Computed values

With r2SCAN+rVV10, we obtain for NiAl (110) (Pm-3m) on a MoB (001) (I41/amd) substrate a work of interfacial separation of 3.83 J/m², a shortest film–substrate distance of 2.02 Å and a contact potential difference of 0.19 eV.
Calculations on an isolated sheet of SbS2 [C2/m] (1 layer) with rVV10 yield a cleavage energy of 0.56 J/m².
With r2SCAN meta-GGA, we obtain for Eu2O2Br [C2/m] an elastic stiffness C11 of 103 GPa, an elastic stiffness C12 of 41.1 GPa, an elastic stiffness C13 of 32.4 GPa, an elastic stiffness C22 of 107 GPa, an elastic stiffness C23 of 36.9 GPa and an elastic stiffness C33 of 80.4 GPa.
Calculations on Mn5FeCo4 [P4/mmm] with r2SCAN meta-GGA yield a saturation magnetization of 1.78 T and a spin polarization ratio at the Fermi level of 65 %.
With r2SCAN + SOC, we obtain for electrons in β-SrSi2 [I41/amd] (remark: The undoped crystal's own electrons and holes change the coefficient by 10 μV/K or more up to 10²¹ per cm³ at 300 K, up to 10²¹ at 600 K and up to 10²¹ at 900 K, and the second set's often at heavier doping and lower temperature too. Those values hang on the overlap, and on giving electrons and holes the same relaxation time. r2SCAN can close a real gap. HSE06 gives these bands no gap) a Seebeck coefficient α for a doping density of 1e+18/cm³ at room temperature of -1 uV/K, a Seebeck coefficient α for a doping density of 1e+19/cm³ at room temperature of -1 uV/K, a Seebeck coefficient α for a doping density of 1e+20/cm³ at room temperature of -2 uV/K and a Seebeck coefficient α for a doping density of 1e+21/cm³ at room temperature of -3 uV/K.
With HSE06 hybrid DFT, we obtain for Pr6RuBr10 [P-1] (remark: 4f levels left out) a computed Eg (direct) of 0.66 eV.
Calculations on IrAlSi [Pmn21] with r2SCAN meta-GGA yield a mean imaginary dielectric constant ε₂ due to interband transitions at wavelengths of 800 to 2500 nm of 12.
Calculations on YGe (001) (Cmcm) on a PdCoO2 (0001) (R-3m) substrate with r2SCAN+rVV10 yield a work of interfacial separation of 3.97 J/m², a shortest film–substrate distance of 2.35 Å and a contact potential difference of -1.25 eV.
Calculations on Zn2PtO4 [P4322] with r2SCAN shifted to the HSE06 gap yield a direct absorption onset at α = 1 μm⁻¹ of 3.79 eV, a computed absorption threshold measured from the band-gap energy of 0.28 eV, a direct absorption onset at α = 10 μm⁻¹ of 4.07 eV, a direct-transition absorption coefficient α(589 nm) of 0.00 per μm and an ideal PCE at 0.5 μm absorber thickness (direct transitions only) of 0.5 %.
Calculations on FrCsAt2 [P4/mmm] (+1.6% biaxial strain in the (001) plane) with DFT (PBEsol) yield a lowest zone-center optical phonon frequency (negative if imaginary) of 28.81 cm^-1, an average high-frequency dielectric constant of 3.902, a static refractive index n(0) averaged over directions of 1.975 and a double refraction (ne − no) of 0.001.
Calculations on LaCo3 [R-3m] with r2SCAN meta-GGA yield a DOS at EF of 0.81 per eV per atom.
Calculations on H at an interstitial site (H(i)) in La2W2O9 [P-1] with r2SCAN with HSE06 band edges yield an unpaired electron number in the q = +1 state of 0.00, an unpaired electron number in the q = 0 state of 1 and an unpaired electron number in the q = -1 state of 0.00.
Calculations on NbSe3 [P21/m] with r2SCAN+rVV10 yield a bulk modulus B of 54 GPa.
With r2SCAN meta-GGA, we obtain for ScNiBN [P4/nmm] a plasma frequency ωp of 4.56 eV, a √⟨v_F²⟩ of 4.70 ×10⁵ m/s, a λ × ρ0 of 11.7 ×10⁻¹⁶ Ω m², a minimum plasma energy ħω_p of 4.32 eV, a ħω_p (max) of 5.01 eV and a product of bulk resistivity and mean free path (ρ0λ) along the optimal axis of 11.1 ×10⁻¹⁶ Ω m².
Calculations on Fe2Ni3Pt [C2/m] with r2SCAN meta-GGA yield a N_3d(EF) of Fe in states/(eV·Fe atom) of 0.51, a N_3d(EF) of Ni in states/(eV·Ni atom) of 0.79 and a N_5d(EF) of Pt in states/(eV·Pt atom) of 0.25.
In experiments on KFe(SO4)2·H2O (P21/m), the density is 2.84 g/cm³ (krausite, specific gravity). With r2SCAN+U, we obtain for KFe(SO4)2·H2O [P21/m] a modulus of rigidity of 19.8 GPa, a Young's modulus of 49.6 GPa, a Poisson coefficient of 0.25, a ρ of 2.80 g/cm³, a bulk modulus under hydrostatic loading of 26.5 GPa and a universal anisotropy index (5G_V/GR + KV/KR − 6) of 2.8.
With HSE06 hybrid DFT, we obtain for Ge5Pb3C6 [Cm] a computed electronic band gap of 0.00 eV.
Calculations on CsLiMgO2 [C2/m] with MACE-MPA-0+D3(BJ) (machine-learned potential) yield a formation enthalpy of -2.11 eV per atom.
Calculations on the (001) face of LaIn3Bi2 [C2/c] (9.2 Å film) with DFT (PBEsol) yield a vacuum work function of 3.83 eV.
With r2SCAN meta-GGA, we obtain for SrCo2C2 [I4/mmm] a shortest Co–C distance of 1.92 Å and a shortest Sr–C distance of 2.97 Å.
Calculations on p-type carriers in Sr2YTaO6 [I4/m] with HSE06 + SOC yield a Seebeck coefficient α for a doping density of 1e+18/cm³ at room temperature of 821 uV/K, a Seebeck coefficient α for a doping density of 1e+19/cm³ at room temperature of 622 uV/K, a Seebeck coefficient α for a doping density of 1e+20/cm³ at room temperature of 424 uV/K and a Seebeck coefficient α for a doping density of 1e+21/cm³ at room temperature of 228 uV/K.
In experiments on CrB2 (P6/mmm), the shear modulus is 175 GPa (single crystal, 300 K, rectangular parallelepiped resonance) and the Young's modulus is 540 GPa. With DFT (PBEsol), we obtain for AlB2-type CrB2 [P6/mmm] a modulus of rigidity of 197 GPa and a Young's modulus of 477 GPa.
Calculations on a vacant Sr site (VSr) in SrIn2Se4 [Fddd] (site 8b at 0.12 0.12 0.62) with r2SCAN+rVV10 with HSE06 band edges yield a charge-state transition level (2+/0) referenced to the VBM of 0.60 eV, a charge-state transition level (2+/0) under the CBM of 1.96 eV, a charge-state transition level (0/-) referenced to the VBM of 0.86 eV, a charge-state transition level (0/-) under the CBM of 1.69 eV, a charge-state transition level (-/2-) referenced to the VBM of 0.86 eV and a charge-state transition level (-/2-) under the CBM of 1.69 eV.
With r2SCAN meta-GGA, we obtain for Cu2InVSe4 [Ama2] a computed Eg (direct) of 1.11 eV.
Calculations on Ti5NbC6 [C2/m] with r2SCAN meta-GGA yield a magnetic moment of 0.00 μB per atom.
With r2SCAN meta-GGA, we obtain for Li2Ca2Si2O7 [P6122] an occupation n_3p per Si atom of 0.9, a Si 3p-band center vs. VBM (occupied states) of -3.47 eV, an occupation n_2p per O atom of 5.3 and an O 2p-band center vs. VBM (occupied states) of -1.90 eV.
With r2SCAN + SOC, we obtain for Rh2Se3 [Pbcn] (remark: The undoped crystal's own electrons and holes change the coefficient by 10 μV/K or more up to 10²⁰ per cm³ at 300 K, up to 10²⁰ at 600 K and up to 10²¹ at 900 K, and the second set's often at heavier doping and lower temperature too. Those values, of which some even have their sign reversed, hang on the overlap, and on giving electrons and holes the same relaxation time. r2SCAN can close a real gap. HSE06 gives these bands a gap of 0.20 eV) an undoped electrical conductivity over relaxation time along the c axis at room temperature of 9.9 ×10¹⁸ per Ω m s, an undoped electrical conductivity over relaxation time along the c axis at 600 K of 14 ×10¹⁸ per Ω m s and an undoped electrical conductivity over relaxation time along the c axis at 900 K of 19 ×10¹⁸ per Ω m s.
With HSE06 hybrid DFT, we obtain for Ca on Al's site next to Ga on Al's site in α-Al2O3 [R-3c] a charge-state transition level (2+/+) referenced to the VBM of 0.32 eV, a charge-state transition level (2+/+) under the CBM of 7.79 eV, a charge-state transition level (+/0) referenced to the VBM of 0.62 eV, a charge-state transition level (+/0) under the CBM of 7.48 eV, a charge-state transition level (0/-) referenced to the VBM of 1.04 eV and a charge-state transition level (0/-) under the CBM of 7.07 eV.
With HSE06 hybrid DFT, we obtain for InGaI2 [R-3m] a computed electronic band gap of 1.57 eV.
With r2SCAN+DMFT at 600 K with a fixed double counting, paramagnetic, we obtain for Ti3Ta2Fe10Sn5 [I4/mmm] (double counting: fixed, bands: r2scan, kelvin: 600) a charge gap of the paramagnetic DMFT solution of 0.0 eV, a maximum single-axis long-lived local moment of the paramagnetic phase from DMFT of 0.56 μ_B and a largest equal-time local moment along one axis in DMFT of 1.74 μ_B.
With r2SCAN+rVV10, we obtain for Ba2BiInS5 [Cmc21] (at 600 K) a lattice thermal conductivity κL of an individual 100 nm crystallite along the a axis of 1.3 W/m·K, an intragranular κ_lat along the b axis (grain size 100 nm) of 0.50 W/m·K and a κL along c in a single 100 nm grain of 0.55 W/m·K.
With HSE06 hybrid DFT, we obtain for ZrTa2Se6 [C2/m] a computed electronic band gap of 0.00 eV.